{"compound": "ordered Sr0.25Ca0.75Cu", "space_group": "P3m1", "method": "DFT (r2SCAN)", "formation energy [eV per atom]": -0.09}
{"compound": "HfZrTiZn", "space_group": "P4mm", "method": "DFT (r2SCAN)", "formation energy [eV per atom]": -0.11}
{"compound": "NaCrAsO", "space_group": "Pmma", "method": "DFT (r2SCAN)", "formation energy [eV per atom]": -1.11}
{"compound": "BaCu2GaS4", "space_group": "I-42m", "method": "SevenNet-0 (machine-learned potential)", "formation energy [eV per atom]": -0.84}
{"compound": "LaY3Pt2", "space_group": "Pmc2_1", "method": "DFT (r2SCAN)", "formation energy [eV per atom]": -0.97}
{"compound": "HfTaPt10", "space_group": "C2/m", "method": "DFT-PBEsol", "formation energy [eV per atom]": -0.64}
{"compound": "La2Pd2SiP", "space_group": "P-6m2", "method": "DFT (r2SCAN)", "formation energy [eV per atom]": -1.21}
{"compound": "Pd3Ge", "space_group": "Pnma", "method": "PET-OMat-S (machine-learned potential)", "formation energy [eV per atom]": -0.44}
{"compound": "ordered PbZr0.5Ti0.5O3", "space_group": "P4/mmm", "method": "WC", "formation energy [eV per atom]": -2.41}
{"compound": "Cs4Ag2CuAuTe4", "space_group": "Imm2", "method": "rev-vdW-DF2", "formation energy [eV per atom]": -0.66}
{"compound": "Na4MoSe5", "space_group": "P-1", "method": "DFT (r2SCAN)", "formation energy [eV per atom]": -0.94}
{"compound": "Zn2MgO3", "space_group": "P-3m1", "method": "DFT (r2SCAN)", "formation energy [eV per atom]": -2.05}
{"compound": "CsLiUI6", "space_group": "P-31c", "method": "r2SCAN+U", "formation energy [eV per atom]": -1.32}
{"compound": "Co2TiSi", "space_group": "Fm-3m", "method": "DFT (r2SCAN)", "formation energy [eV per atom]": -0.68, "expt.": "formation enthalpy = -245 kJ/mol (at 298 K, by direct synthesis calorimetry)"}
{"compound": "BaGeP3", "space_group": "Cmcm", "method": "DFT (r2SCAN)", "formation energy [eV per atom]": -0.56}
{"compound": "TaPt2Pd", "space_group": "Pmmn", "method": "hybrid DFT (HSE06)", "remark": "doubtful: it includes the strain energy of another functional's geometry", "formation energy [eV per atom]": -0.83}
{"compound": "In(SeO3)F", "space_group": "P-1", "method": "DFT (r2SCAN)", "formation energy [eV per atom]": -1.57}
{"compound": "ordered Cs0.5Rb0.5CuS", "space_group": "P2_1/m", "method": "r2SCAN+rVV10", "formation energy [eV per atom]": -0.87}
{"compound": "Ti3TaIn2C2", "space_group": "P3m1", "method": "DFT (r2SCAN)", "formation energy [eV per atom]": -0.73}
{"compound": "La3N2Cl3", "space_group": "Cmcm", "method": "r2SCAN+rVV10", "formation energy [eV per atom]": -2.32}
{"compound": "YGe2", "space_group": "Cmcm", "method": "DFT (r2SCAN)", "formation energy [eV per atom]": -0.66}
{"compound": "FeAl2O4", "space_group": "I4_1/amd", "method": "r2SCAN+U", "formation energy [eV per atom]": -2.86, "expt.": "FeAl2O4 (Fd-3m): formation enthalpy = -470 kcal/mol (298 K)"}
{"compound": "VMnPd3", "space_group": "C2/c", "method": "DFT (r2SCAN)", "formation energy [eV per atom]": -0.36}
{"compound": "ThSi2-type BaGe2", "space_group": "I41/amd", "method": "DFT (r2SCAN)", "formation energy [eV per atom]": -0.58}
{"compound": "Sc4MgRu5", "space_group": "P4/mmm", "method": "DFT (r2SCAN)", "formation energy [eV per atom]": -0.39}
{"compound": "MoSbOF9", "space_group": "P21/c", "method": "r2SCAN+rVV10", "formation energy [eV per atom]": -2.54}
{"compound": "KAgF3", "space_group": "Pm-3m", "method": "DFT-PBEsol", "formation energy [eV per atom]": -1.86}
{"compound": "Nb2WZn", "space_group": "P4/mmm", "method": "DFT (r2SCAN)", "formation energy [eV per atom]": -0.04}
{"compound": "Y4ZrN5", "space_group": "I4/m", "method": "r2SCAN+SOC", "formation energy [eV per atom]": -1.98}
{"compound": "C12H5Cl5", "space_group": "P-1", "method": "r2SCAN+rVV10", "formation energy [eV per atom]": -0.06}
{"compound": "ScAu", "space_group": "Pm-3m", "method": "vdW-DF3-opt2", "formation energy [eV per atom]": -0.85, "expt.": "formation enthalpy = -152 kJ/mol"}
{"compound": "NaInGe2Cl6", "space_group": "C2/c", "method": "r2SCAN+rVV10", "formation energy [eV per atom]": -1.18}